Computed values

Li7Mg (space group P-6m2) was studied in GGA-PBEsol, where its mean linear thermal expansion coefficient at 300 K equals 32.80 10⁻⁶/K, its mean Grüneisen parameter at 300 K equals 0.851, its heat capacity at constant pressure at 300 K equals 187.44 J/(mol K) and its entropy at 298.15 K equals 215.84 J/(mol K).
Within PET-OMAD-S (machine-learned potential), Y3ScSb4 (space group Pm-3m) is found to have a mean linear thermal expansion coefficient at 300 K of 10.86 10⁻⁶/K, a mean Grüneisen parameter at 300 K of 1.395, a heat capacity at constant pressure at 300 K of 195.44 J/(mol K) and an entropy at 298.15 K of 313.76 J/(mol K).
Within GGA-PBEsol, B2 NiAl (space group Pm-3m) is found to have a mean linear thermal expansion coefficient at 300 K of 11.75 10⁻⁶/K, a mean Grüneisen parameter at 300 K of 1.920, a heat capacity at constant pressure at 300 K of 45.90 J/(mol K) and an entropy at 298.15 K of 51.36 J/(mol K). In experiments on it, the linear thermal expansion coefficient is 14.8 10⁻⁶/K (mean up to 800 C), the heat capacity is 10.984 cal/(mol K) (298 K) and the standard entropy is 54.1 J/(mol K) (cubic, 298 K).
Within PET-OMAD-S (machine-learned potential), rhombohedral germanium monotelluride (GeTe) (at 4.5 GPa) (remark: doubtful) is found to have a mean linear thermal expansion coefficient at 300 K of 11.81 10⁻⁶/K, a thermal expansion coefficient across the c axis at 300 K of 12.63 10⁻⁶/K, a thermal expansion coefficient along the c axis at 300 K of 10.16 10⁻⁶/K, a mean Grüneisen parameter at 300 K of 1.586, a heat capacity at constant pressure at 300 K of 49.38 J/(mol K) and an entropy at 298.15 K of 83.72 J/(mol K). Experiment gives GeTe (R3m) at ambient pressure a linear thermal expansion coefficient of 23 10⁻⁶/K (298 K), a heat capacity of 51.88 J/(mol K) (298 K) and a standard entropy of 89.2 J/(mol K) (298 K).
Within GGA-PBEsol, lutetium mononitride (LuN) (space group Fm-3m) is found to have a mean linear thermal expansion coefficient at 300 K of 8.014 10⁻⁶/K, a mean Grüneisen parameter at 300 K of 1.697, a heat capacity at constant pressure at 300 K of 41.78 J/(mol K) and an entropy at 298.15 K of 46.92 J/(mol K).
ordered AlSb0.25As0.75 (space group P-43m) was studied in PET-OMAD-S (machine-learned potential), where its mean linear thermal expansion coefficient at 300 K equals 3.503 10⁻⁶/K, its mean Grüneisen parameter at 300 K equals 0.428, its heat capacity at constant pressure at 300 K equals 44.74 J/(mol K) and its entropy at 298.15 K equals 58.86 J/(mol K).
TaTiC2 (space group P4/mmm) was studied in PET-OMAD-S (machine-learned potential), where its mean linear thermal expansion coefficient at 300 K equals 6.685 10⁻⁶/K, its mean Grüneisen parameter at 300 K equals 1.923, its heat capacity at constant pressure at 300 K equals 71.96 J/(mol K) and its entropy at 298.15 K equals 66.36 J/(mol K).
KH (space group Fm-3m) was studied in GGA-PBEsol (remark: doubtful), where its mean linear thermal expansion coefficient at 300 K equals 36.33 10⁻⁶/K, its mean Grüneisen parameter at 300 K equals 1.135, its heat capacity at constant pressure at 300 K equals 39.18 J/(mol K) and its entropy at 298.15 K equals 50.46 J/(mol K). As measured, it has a linear thermal expansion coefficient of 39 10⁻⁶/K (293 to 673 K) and a heat capacity of 37.9 J/(mol K) (298 K).
Within PET-OMAD-S (machine-learned potential), ordered Al0.75In0.25Sb (space group P-43m) is found to have a mean linear thermal expansion coefficient at 300 K of 8.370 10⁻⁶/K, a mean Grüneisen parameter at 300 K of 0.957, a heat capacity at constant pressure at 300 K of 46.64 J/(mol K) and an entropy at 298.15 K of 71.38 J/(mol K).
sphalerite zinc telluride (ZnTe) was studied in GGA-PBEsol, where its mean linear thermal expansion coefficient at 300 K equals 8.204 10⁻⁶/K, its mean Grüneisen parameter at 300 K equals 0.874, its heat capacity at constant pressure at 300 K equals 48.38 J/(mol K) and its entropy at 298.15 K equals 81.76 J/(mol K). As measured, ZnTe (F-43m) has a linear thermal expansion coefficient of 8.19 10⁻⁶/K (sphalerite, 300 K), a Grüneisen parameter of 0.07 (zincblende, low-temperature limit, from thermal expansion), a heat capacity of 49.7 J/(mol K) (zincblende, 298 K) and a standard entropy of 82.12 J/(mol K) (298 K, from fit to measured heat capacities, calorimetry).
TiNbC2 (space group P4/mmm) was studied in PET-OMAD-S (machine-learned potential), where its mean linear thermal expansion coefficient at 300 K equals 7.105 10⁻⁶/K, its mean Grüneisen parameter at 300 K equals 1.920, its heat capacity at constant pressure at 300 K equals 72.80 J/(mol K) and its entropy at 298.15 K equals 61.20 J/(mol K).
Within GGA-PBEsol, AlB2-type titanium diboride (TiB2) is found to have a mean linear thermal expansion coefficient at 300 K of 4.628 10⁻⁶/K, a mean Grüneisen parameter at 300 K of 1.274, a heat capacity at constant pressure at 300 K of 43.68 J/(mol K) and an entropy at 298.15 K of 26.922 J/(mol K). In experiments on it, the linear thermal expansion coefficient is 8.1 10⁻⁶/K (298 to 1573 K), the heat capacity is 42.9 J/(mol K) (polycrystal, 296 K, purity > 98%) and the standard entropy is 28.49 J/(mol K) (AlB2 type, 298 K).
ordered Ba1.5Sr0.5NBr (space group Pm) was studied in GGA-PBEsol, where its mean linear thermal expansion coefficient at 300 K equals 16.45 10⁻⁶/K, its mean Grüneisen parameter at 300 K equals 1.501, its heat capacity at constant pressure at 300 K equals 97.72 J/(mol K) and its entropy at 298.15 K equals 166.96 J/(mol K).
Within PET-OMAD-S (machine-learned potential), ordered AlSb0.5P0.5 (space group P-4m2) is found to have a mean linear thermal expansion coefficient at 300 K of 3.626 10⁻⁶/K, a mean Grüneisen parameter at 300 K of 0.474, a heat capacity at constant pressure at 300 K of 43.86 J/(mol K) and an entropy at 298.15 K of 55.04 J/(mol K).
B3 beryllium selenide (BeSe) was studied in PET-OMAD-S (machine-learned potential), where its mean linear thermal expansion coefficient at 300 K equals 7.075 10⁻⁶/K, its mean Grüneisen parameter at 300 K equals 0.830, its heat capacity at constant pressure at 300 K equals 39.66 J/(mol K) and its entropy at 298.15 K equals 43.80 J/(mol K).
rock-salt NaCl (space group Fm-3m) was studied in GGA-PBE, where its mean linear thermal expansion coefficient at 300 K equals 41.85 10⁻⁶/K, its mean Grüneisen parameter at 300 K equals 1.726, its heat capacity at constant pressure at 300 K equals 51.16 J/(mol K) and its entropy at 298.15 K equals 74.32 J/(mol K). Experiment gives it a linear thermal expansion coefficient of 40 10⁻⁶/K (300 K), a Grüneisen parameter of 1.63 (298 K, thermal expansion), a heat capacity of 49.8 J/(mol K) (cubic, single crystal) and a standard entropy of 72.33 J/(mol K) (298 K).
Within GGA-PBEsol, fcc Ca (space group Fm-3m) (remark: doubtful: the smearing may have much effect on the result) is found to have a mean linear thermal expansion coefficient at 300 K of 20.06 10⁻⁶/K, a mean Grüneisen parameter at 300 K of 1.057 and a heat capacity at constant pressure at 300 K of 25.60 J/(mol K). In experiments on it, the linear thermal expansion coefficient is 22 10⁻⁶/K (below 300 C), the Grüneisen parameter is 1.14 (fcc) and the heat capacity is 25 J/(mol K) (fcc, 298 K).
wurtzite AlN (space group P63mc) was studied in GGA-PBEsol, where its mean linear thermal expansion coefficient at 300 K equals 2.940 10⁻⁶/K, its mean Grüneisen parameter at 300 K equals 0.735, its heat capacity at constant pressure at 300 K equals 30.62 J/(mol K) and its entropy at 298.15 K equals 20.86 J/(mol K). Experimentally, AlN (P63mc) has a linear thermal expansion coefficient of 2.56 10⁻⁶/K (295 K, compiled room-temperature measurements), a heat capacity of 30.6 J/(mol K) (wurtzite, 300 K) and a standard entropy of 20 J/(mol K) (hexagonal, 298.15 K).
Within PET-OMAD-S (machine-learned potential), B2 TiRe is found to have a mean linear thermal expansion coefficient at 300 K of 6.472 10⁻⁶/K, a mean Grüneisen parameter at 300 K of 1.649, a heat capacity at constant pressure at 300 K of 46.36 J/(mol K) and an entropy at 298.15 K of 59.86 J/(mol K).
LiBeAs (space group P4/nmm) was studied in GGA-PBEsol, where its mean linear thermal expansion coefficient at 300 K equals 18.94 10⁻⁶/K, its thermal expansion coefficient across the c axis at 300 K equals 17.24 10⁻⁶/K, its mean Grüneisen parameter at 300 K equals 1.281, its heat capacity at constant pressure at 300 K equals 64.50 J/(mol K) and its entropy at 298.15 K equals 68.01 J/(mol K).
rock salt magnesia (MgO) was studied in DFT-LDA, where its mean linear thermal expansion coefficient at 300 K equals 9.993 10⁻⁶/K, its mean Grüneisen parameter at 300 K equals 1.538, its heat capacity at constant pressure at 300 K equals 37.06 J/(mol K) and its entropy at 298.15 K equals 26.42 J/(mol K). In experiments on it, the linear thermal expansion coefficient is 13.5 10⁻⁶/K (average), the Grüneisen parameter is 1.6 (polycrystal, 99.95% dense, 307.75 K, from volume expansion), the heat capacity is 37.2 J/(mol K) (300 K) and the standard entropy is 6.55 cal/(mol K) (298 K, heat capacity integration).
Mg3CdAg4 (space group Im-3m) was studied in GGA-PBEsol, where its mean linear thermal expansion coefficient at 300 K equals 20.64 10⁻⁶/K, its mean Grüneisen parameter at 300 K equals 2.190, its heat capacity at constant pressure at 300 K equals 200.08 J/(mol K) and its entropy at 298.15 K equals 317.12 J/(mol K).
Within PET-OMAD-S (machine-learned potential), L12 Pt3Zn (space group Pm-3m) is found to have a mean linear thermal expansion coefficient at 300 K of 9.896 10⁻⁶/K, a mean Grüneisen parameter at 300 K of 2.300, a heat capacity at constant pressure at 300 K of 98.52 J/(mol K) and an entropy at 298.15 K of 160.24 J/(mol K).
Within GGA-PBEsol, Mg4PbGe (space group P4/mmm) is found to have a mean linear thermal expansion coefficient at 300 K of 17.41 10⁻⁶/K, a mean Grüneisen parameter at 300 K of 1.465, a heat capacity at constant pressure at 300 K of 144.12 J/(mol K) and an entropy at 298.15 K of 205.14 J/(mol K).